With r2SCAN, we obtain for Zn₂GeSiN₄ (P2₁, No. 4) (remark: signs depend on the cell's orientation) a second-harmonic coefficient (d22) of 3.80 pm/V, a second-harmonic coefficient (d23) of -2.30 pm/V, a second-harmonic coefficient (d16) of -1.76 pm/V and a second-harmonic coefficient (d14) of 0.61 pm/V. With r2SCAN + spin-orbit coupling, we obtain for ScMnCu₄Al₂ (P4/mmm, No. 123) an orbital moments (spins along c, Sc) of 0.003 μB and an orbital moments (spins along a, Sc) of -0.001 μB. With r2SCAN, we obtain for LaAuGa (C2/m, No. 12) an interband ε2 (0.5 eV) of 57, an interband ε2 (0.75 eV) of 40, an interband ε2 (1 eV) of 26, an interband ε2 (1.25 eV) of 26, an interband ε2 (1.5 eV) of 24 and an interband ε2 (2 eV) of 18. Experiment gives Al on Al2O3 (α) a work of adhesion of 0.89 J/m² ((0001) face, liquid metal, in vacuum, sessile drop contact angle). With r2SCAN+rVV10, we obtain for Al(001) on Al2O3(0001) (corundum structure) (remark: this method failed a lab check: a work of adhesion's change between two substrates) a work of separation of 0.91 J/m², a work of adhesion (at most twice the metal's surface energy) of 0.91 J/m² and a contact angle of 104 degrees. With r2SCAN + spin-orbit coupling, we obtain for VNi₄Pt₄ (I4/mmm, No. 139) an orbital moments (spins along c, V) of 0.001 μB and an orbital moments (spins along [110], V) of -0.004 μB. With r2SCAN, we obtain for Ba₆Mn₅OS₁₅ (C222₁, No. 20) an electrons per atom (filled shells, S 3p) of 4.9 and a band centre from the valence band top (filled shells, S 3p) of -2.37 eV. In the lab, CsMnAs (P4/nmm) shows an ordered moment of 4.07 μB (powder, for Mn, 10 K, neutron diffraction). With r2SCAN+rVV10, we obtain for CsMnAs (P4/nmm, No. 129) a largest atomic moment of 4.08 μB, a magnetisation of 0.00 T and a lead of parallel spins over the best other order of -340 meV per magnetic atom. With r2SCAN, Reuss's bound at 300 K, we obtain for Ho2SeS2 (Immm) a Reuss bulk modulus at 300 K by r2SCAN of 53.8 GPa. With r2SCAN, we obtain for Na₂MnGaS₄ (I4̄, No. 82) a mean electron effective mass of 19.00 m_e. Calculations on BaPt (P63/mmc) with HSE06 + spin-orbit coupling yield a undoped Seebeck coefficient (300 K) of -16 μV/K, a undoped Seebeck coefficient (600 K) of -23 μV/K and a undoped Seebeck coefficient (900 K) of -21 μV/K. Calculations on Cu₂ScGaO₄ (P3̄m1, No. 164) with r2SCAN yield an electron Frohlich coupling of 0.909, an electron polaron binding of 63 meV, an electron polaron mass of 0.59 m_e, a hole Frohlich coupling of 2.73, a hole polaron binding of 195 meV and a mean longitudinal polar phonon of 68 meV. Calculations on CaAgZn (C2/m) with r2SCAN yield a bulk modulus of 53 GPa. Calculations on Al at the Zr position (AlZr) in Ag₂Zr(SeO₃)₂F₂ (Cmce, No. 64) (chemical potentials set by the host's decomposition products) with r2SCAN with HSE06 band edges (remark: further charges may be stable) yield a formation energy with Fermi level at valence band top (charge 0) of 2.46 eV and a formation energy with Fermi level at valence band top (charge -1) of 3.63 eV. Calculations on electron carriers in SrCa₂O₃ (P3̄m1, No. 164) with r2SCAN + spin-orbit coupling yield a highest power factor over relaxation time (300 K) of 11 ×10¹⁰ W/(m K² s), a highest power factor over relaxation time (600 K) of 31 ×10¹⁰ W/(m K² s) and a highest power factor over relaxation time (900 K) of 54 ×10¹⁰ W/(m K² s). With r2SCAN, we obtain for amorphous Ta71Al18Ba11 oxide (remark: a learned potential made the glass) a static dielectric constant of 15.677. Calculations on the (10-10) surface of ScCuGe (P-62m) (16.7 Å film) with HSE06 (remark: doubtful: it includes the strain energy of another functional's geometry) yield a surface energy of 1.77 J/m2. Calculations on Sc₆Co₅ (Immm, No. 71) with r2SCAN yield a volume of 16.6 Å³/atom. With r2SCAN+rVV10, we obtain for a film of Sn(100) on CaSnO₃(001) (remark: this method failed a lab check: a work of adhesion's change between two substrates) a work of separation of 1.05 J/m², a work of adhesion (at most twice the metal's surface energy) of 1.05 J/m² and a contact angle of 39.5 degrees. With r2SCAN, we obtain for MnNi₁₂Sb₃ (P4/mmm, No. 123) a states at Fermi level with spin-orbit coupling of 0.62 per eV per atom. With r2SCAN, we obtain for a substitutionally disordered alloy of Zr₀.₂₅Hf₀.₇₅O₂ (P2₁/c, No. 14) a formation energy of -3.79 eV/atom. Calculations on TiAlO₃ (R3̄, No. 148) ((0001) biaxial strain, ε∥ = +1%, ε⊥ = 0) with GAM yield a density of states within about 0.2 eV of the Fermi level of 0.443 states/eV per atom, a spin polarisation near the Fermi level of 100 % and a largest spin moment on one atom of 0.891 μB. Calculations on Li₂Au₂SeS (C2/m, No. 12) ((010) biaxial strain, ε∥ = +1%, ε⊥ = 0) with HSE06 yield a theoretical smallest direct gap of 2.518 eV, an energy relative to the unstrained cell of 0.632 meV/atom and a mean in-plane stress, positive in tension of 0.547 GPa. With r2SCAN with HSE06 band edges, we obtain for N at the O position (NO) in barium orthoarsenate (Ba₃(AsO₄)₂) (R3̄m, No. 166) (Wyckoff position 18h (0.16, 0.84, 0.57)) a unpaired electrons (charge +1) of 2, a unpaired electrons (charge 0) of 1 and a unpaired electrons (charge -1) of 0.00. With r2SCAN+U, we obtain for CaMn₂O₂(PO₄)₂ (Fddd, No. 70) an elastic constant (C44) of 84.5 GPa, an elastic constant (C55) of 78.5 GPa and an elastic constant (C66) of 127 GPa. With r2SCAN, we obtain for V₆AuGe (Pm3̄, No. 200) a nearest neighbours (V–V) of 2.38 Å, a nearest neighbours (V–Ge) of 2.70 Å and a nearest neighbours (V–Au) of 2.71 Å. Calculations on Rb2YAcS4 (P2/m) with r2SCAN+rVV10 shifted to the HSE06 gap yield a refractive index at long wavelengths of 2.10, an electronic permittivity of 4.41, a refractive index at 589 nm of 2.19, a birefringence at long wavelengths of 0.089, a birefringence at 589 nm of 0.111 and a Abbe number of 16. With r2SCAN, we obtain for NaAmGeO₄ (Pnma, No. 62) an energy above hull of 0.0 meV/atom, a cohesive energy of 5.08 eV/atom, a density of 6.50 g/cm³ and a formation energy with spin-orbit coupling of -2.448 eV/atom. Calculations on Zr₂RuHg (P4/mmm, No. 123) with PET-MAD-S 1.6 (machine-learned potential) yield a lowest optical phonon at the zone centre (negative if imaginary) of 69.05 cm⁻¹. With LDA, we obtain for AgF₂H (R3̄m, No. 166) ((0001) biaxial strain, ε∥ = +2%, ε⊥ = 0) a mean electron effective mass of 0.55 m_e. Calculations on Sr5PtIn2 (Pbam) with r2SCAN yield a mean Bader charge (Sr) of 1.24 e, a mean Bader charge (Pt) of -2.08 e and a mean Bader charge (In) of -2.07 e. Calculations on Rb3NpSb2Te6 (C2/m) with r2SCAN+rVV10 yield an energy above hull of 6 meV/atom, a cohesive energy of 3.21 eV/atom, a density of 5.53 g/cm³ and a formation energy with spin-orbit coupling of -0.850 eV/atom. Calculations on Sc₂In₃UTe₆ (C2/m, No. 12) with r2SCAN+rVV10 yield an electrons per atom (filled shells, U 5f) of 3.2, a band centre from the Fermi level (filled shells, U 5f) of -0.76 eV, an electrons per atom (filled shells, Te 5s) of 1.7, a band centre from the Fermi level (filled shells, Te 5s) of -11.88 eV, an electrons per atom (filled shells, Te 5p) of 4.5 and a band centre from the Fermi level (filled shells, Te 5p) of -3.46 eV.